DFT results

compound, symmetry, system, theory, remark, result, lab value
trigonal CdIr2Sn2, P-3m1, "+3% biaxial strain in the (0001) plane, other dimensions held", HISS, -, average DOS within approximately ±0.2 eV of the Fermi level 0.326 states/eV per atom; E(ε) − E(0) 33.95 meV atom⁻¹; half-trace of the in-plane stress tensor (compression negative) 8.708 GPa, -
trigonal Cs3Na2ScF9, P-3m1, -, DFT-r2SCAN, -, Na-site Vzz -0.14 ×10²¹ V/m²; EFG asymmetry parameter η at the Na site 0.00; Na NQCC (absolute value) 0.352 MHz; maximum sodium nuclear quadrupole resonance (NQR) frequency 0.176 MHz; Sc-site Vzz 0.07 ×10²¹ V/m²; EFG asymmetry parameter η at the Sc site 0.00, -
monoclinic Nb6Mn6BeSi3As2, P21/m, -, DFT-r2SCAN, the magnetic order is undecided, max. atomic moment 2.63 μB; Js 0.59 T; magnitude of the spin polarisation P at the Fermi energy 13 %; ferromagnetic stabilization energy relative to the lowest competing magnetic order 1 meV per magnetic atom, -
NiAs-type magnesium selenide, -, -0.75% biaxial strain in the (0001) plane, r2SCAN+D3(BJ), -, calculated smallest valence-to-conduction band gap at the same k-point 3.470 eV, "unstrained MgSe (zincblende, F-43m): band gap = 4.0 eV"
quartz-type germanium oxide, -, -, "PET-OMATPES (a learned potential that was trained on r2SCAN), at its own relaxed structure and not DFT's", -, cell volume per atom 14 A^3/atom, "volume = 13.54 Å³/atom (298 K, diffraction)"
hexagonal LaRh3B2, P6/mmm, -, DFT-PBEsol, -, shear modulus of elasticity 97 GPa; E-modulus 253 GPa, -
monoclinic TlLa(CO3)2, C2/c, -, DFT-HSE06, -, calculated bandgap energy 5.7 eV, -
LaCoNi2, R-3m, -, DFT-r2SCAN, -, fractional change in magnetic moment per fractional change in volume 0.61; bulk modulus under hydrostatic loading 97.5 GPa, -
tetragonal Ni5Zn2Sb, I4/mmm, -, DFT-r2SCAN, -, B0 177 GPa, -
monoclinic Na2Tl3AgBr6, C2/m, -, r2SCAN+rVV10, -, E_form -1.1 eV per atom, -
tetragonal Nb2Co2AlBi, I-42d, -, DFT-r2SCAN, without LO-TO splitting, ω_max(Γ) 357 cm⁻¹, -
Zr3Cu4Si2/GaP(001) metal-semiconductor junction, -, -, r2SCAN with HSE06 band edges, this method failed its lab check, Ec − EF at the interface 0.98 eV; EF − Ev at the interface 1.26 eV, -
Rh2Si on InP(110), -, -, r2SCAN with HSE06 band edges, this method failed a lab check: a barrier's change between two contacts on one III–V crystal; this method failed a lab check: a barrier's change between two nitrides or other such compounds on Si or Ge, Ec − EF at the interface 0.16 eV; EF − Ev at the interface 1.17 eV, -
Cd2SnO4, Pbam, -, DFT-PBE, -, E_form -1.3 eV per atom, -
tetragonal ordered Ta0.5Nb0.5Mo, P4/mmm, -, rMS-RPBEl, -, E_form -0.2 eV per atom, -
Fm-3m Fe3Al(100) on Fm-3m VN(100), -, -, r2SCAN+rVV10, -, shortest interfacial contact distance 1.87 Å; work function difference (Fe3Al minus VN) 0.201 eV, -
tetragonal Ni3Zn, I4/mmm, -, DFT-r2SCAN, -, B0 192 GPa, -
hexagonal YMgGa, P63/mmc, -, DFT-r2SCAN, -, B0 61 GPa, -
V5Si3 on SiGe(110), -, -, DFT-r2SCAN, -, γ_int 1.64 J/m^2, -
monoclinic Pb2Ti3O8, C2/m, holes, HSE06 + spin-orbit coupling, -, Seebeck coefficient α for a doping density of 1e+18/cm³ at room temperature 456 μV/K; Seebeck coefficient α for a doping density of 1e+19/cm³ at room temperature 262 μV/K; Seebeck coefficient α for a doping density of 1e+20/cm³ at room temperature 99 μV/K; Seebeck coefficient α for a doping density of 1e+21/cm³ at room temperature 25 μV/K, -
Pb(001)/BaF2(111), -, -, r2SCAN+rVV10, this method failed a lab check: a work of adhesion's change between two substrates, work of separation 0.27 J/m^2; work of adhesion (limited to the metal's work of cohesion) 0.27 J/m^2; Young's contact angle 115 °, -
orthorhombic Ca2BN2Cl, Pnma, -, DFT-r2SCAN, -, conduction-band density-of-states effective mass 0.46 mₑ; effective density of states in the conduction band at room temperature 7.8e+18 cm^-3; gap to the next-higher conduction band 0.33 eV; effective mass of a hole (m*h) 3.1 mₑ; valence-band density-of-states effective mass 5.9 mₑ; Nv at room temperature 3.6e+20 cm^-3, -
monoclinic CaFe2Ge2, C2/m, -, DFT-r2SCAN, "metallic, and in good metals electrons carry most of the heat", ratio of bulk to shear moduli (K/G) 1.49; longitudinal speed of sound 5.19 km/s; shear sound velocity 3.09 km/s; vm 3.42 km/s; θD 395 K; lower limit of lattice thermal conductivity 0.95 W/(m·K), -
tetragonal Sr2Pd3PtSb4, P-4m2, -, DFT-r2SCAN, -, cell volume per atom 23 A^3/atom, -
trigonal Nb3Fe8Ir, P3m1, -, DFT-r2SCAN, -, calculated Eg^SOC 0.00 eV, -
rhombohedral C9Si, R3m, -, DFT-PBEsol, -, lowest zone-center optical phonon frequency (negative if imaginary) 226.7 cm⁻¹, -
ScZnGa, P-6m2, -, DFT-r2SCAN, -, R(450 nm) 42 %; R(550 nm) 46 %; R(633 nm) 49 %; R(650 nm) 50 %, -
monoclinic KBaTaS4, P21/m, -, r2SCAN+rVV10, -, E above hull 16 meV atom⁻¹; cohesion energy 5.10 eV per atom; D_calc 3.91 g/cm3; formation energy per atom including spin-orbit coupling -1.697 eV per atom, -
hexagonal Be4MoO7, P63mc, -, DFT-HSE06, -, calculated bandgap energy 3.2 eV, -
PrAlO3, R-3c, -, DFT-r2SCAN, -, effective mass of conduction electrons within the a–b plane 0.70 mₑ; electron effective mass along c 0.73 mₑ, -
monoclinic Ca2NiTa2O8, C2/c, -, r2SCAN+U, -, cell volume per atom 12 A^3/atom, -
rhombohedral LaPdCu2, R3m, -, DFT-PBEsol, without LO-TO splitting, ω_max(Γ) 227 cm⁻¹, -